Computed values

* CaZnOS (P63mc): r²SCAN shifted to the HSE06 gap refractive index at 589 nm (E ⊥ c) 2.18, refractive index n_c at 589 nm 2.07
* alpha-Si3N4, +5.4% shear, axes [0001] and [11-20]: DD-r²SCANH theoretical electronic band gap 7.02 eV [experiment: unstrained Si3N4 (P31c): optical gap 5.6 eV (powder, diffuse reflectance edge)]